Simulation summary

* InGa4AlN6 (P3m1): PBEsol (remark: doubtful) mean electronic relative permittivity 6.185, mean lattice thermal conductivity at 300 K 80.74 W/(m K), lattice thermal conductivity across the c axis at 300 K 101.9 W/(m K), lattice thermal conductivity along the c axis at 300 K 38.42 W/(m K), mean lattice thermal conductivity at 300 K with a single isotope of each element 87.51 W/(m K), long-wavelength refractive index (mean over directions) 2.487
* VMo (Pm-3m), 1:1 superlattice: HSE06 density of states within about 0.4 eV of the Fermi level 0.677 states/eV per atom
* MgTe (P63/mmc): r2SCAN+rVV10 density 4.85 g/cm³, energy above competing phases 27 meV/atom, cohesive energy 3.16 eV/atom; vs measured: MgTe (phase not stated): cohesive energy 2.86 eV per atom (heats of formation); MgTe (wurtzite, P63mc): density 3.85 g/cm³
* AgAlSiSe4 (I-4): r2SCAN+rVV10 elastic constant (C11) 58.8 GPa, elastic constant (C12) 20.4 GPa, elastic constant (C13) 36.5 GPa, elastic constant (C33) 53.7 GPa, elastic constant (C44) 25.1 GPa, elastic constant (C66) 18.7 GPa
* Ca(SCN)2 (C2/c), O substitutional on N: HSE06 transition level above valence band (+1/-1) 2.23 eV, transition level below conduction band (+1/-1) 2.37 eV, transition level above valence band (-1/-2) 4.09 eV, transition level below conduction band (-1/-2) 0.51 eV
* BaTeF6 (Fdd2): r2SCAN (remark: signs depend on the cell's orientation) Pockels coefficient (r33) 2.53 pm/V, Pockels coefficient (r42) 1.67 pm/V, Pockels coefficient (r23) 0.53 pm/V, Pockels coefficient (r51) 0.41 pm/V, Pockels coefficient (r13) 0.07 pm/V
* La2CuP2O (C2/m): r2SCAN volume 20.2 Å³ per atom
* Nb2Mn3Ga (C2): r2SCAN volume 14.9 Å³ per atom
* Bi2MgO6 (P42/mnm): r2SCAN mean linear thermal expansion (100 K) 1.3 ppm/K, mean linear thermal expansion (200 K) 4.0 ppm/K, mean linear thermal expansion (300 K) 5.8 ppm/K, mean linear thermal expansion (400 K) 6.7 ppm/K, mean linear thermal expansion (500 K) 7.2 ppm/K, mean linear thermal expansion (700 K) 7.8 ppm/K
* RbNa2AcBr6 (R3): r2SCAN+rVV10 energy above hull 74 meV/atom, cohesive energy 3.60 eV/atom, density 4.00 g/cm³, formation energy with spin-orbit coupling -2.011 eV/atom
* Ca3WO6 (R-3): HSE06 volume 14.0 Å³ per atom; vs measured: Ca3WO6 (P21/c): volume 12.91 Å³/atom (diffraction)
* La6GeAs2Se3 (C2/m): r2SCAN+rVV10 states at the Fermi level per eV per atom of its element (Se 4p) 0.051
* NdRh6Ge4 (P-6m2): LAK reflectance at 589 nm 52.67 %, refractive index at 589 nm 3.380, extinction coefficient at 589 nm 3.063, refractive index at 193 nm 1.768, extinction coefficient at 193 nm 1.978
* LaPd4Zn (Cmmm), -3% isotropic strain within the (100) plane: HSE06 volume 17.7 Å³ per atom
* Mg2In5 (C2/c): r2SCAN formation energy -0.05 eV per atom
* Sr8P5F (I-4), hole transport: r2SCAN+SOC highest power factor over relaxation time (300 K) 8.5 ×10¹⁰ W/(m K² s), highest power factor over relaxation time (600 K) 18 ×10¹⁰ W/(m K² s), highest power factor over relaxation time (900 K) 22 ×10¹⁰ W/(m K² s)